According to PET-MAD-S 1.6 (machine-learned potential), Cd3NbAu4 [P4/mmm] has a mean atomic volume of 18.4 Å3/atom.
At the r2SCAN-L level, SnAgY2 [Fm-3m] shows a mean atomic volume of 25.1 Å3/atom.
According to r2SCAN+U, Cr4Ca3SrO8 [Pmm2] has a mean atomic volume of 13.4 Å3/atom.
At the r²SCAN level, Sn2HgZnCu4Se6Te2 [Cm] shows a mean atomic volume of 25.3 Å3/atom.
According to r2SCAN+rVV10, LaCaAs2 [P4/mmm] has a mean atomic volume of 28.1 Å3/atom.
At the r2SCAN+rVV10 level, SnAuSbTe3 [P2_1/m] shows a mean atomic volume of 29.8 Å3/atom.
According to r2SCAN+rVV10, Mg3Li2Rb2H5F5 [Immm] has a mean atomic volume of 11.8 Å3/atom.
At the PBEsol level, BaCu2Sn2 [P4/nmm] shows a mean atomic volume of 22.8 Å3/atom.
At the r2SCAN+SOC level, Rh3CaSi2 [P6/mmm] shows a mean atomic volume of 16.1 Å3/atom.
In the lab, ReH7C2O5 (P-1) shows a volume of 9.44 Å³/atom (193 K, diffraction). According to r2SCAN+rVV10, ReH7C2O5 [P-1] has a mean atomic volume of 8.9 Å3/atom.
At the PET-OMat-S (machine-learned potential) level, ScB3N4 [Amm2] shows a mean atomic volume of 8.2 Å3/atom.
At the r²SCAN level, BiMgBaH [P4/nmm] shows a mean atomic volume of 26.7 Å3/atom.
At the PET-OMAD-S (machine-learned potential) level, YGaAl2N4 [Cm] shows a mean atomic volume of 12.4 Å3/atom.
At the r²SCAN level, Cu2Pd13 [P-1] shows a mean atomic volume of 14.6 Å3/atom.
Measurements on WC (P-6m2) find a volume of 10.32 Å³/atom (diffraction). At the r²SCAN level, hexagonal WC [P-6m2] shows a mean atomic volume of 10.4 Å3/atom.
According to MACE-MPA-0 (machine-learned potential), ZrTi2V6Mn3 [Immm] has a mean atomic volume of 13.8 Å3/atom.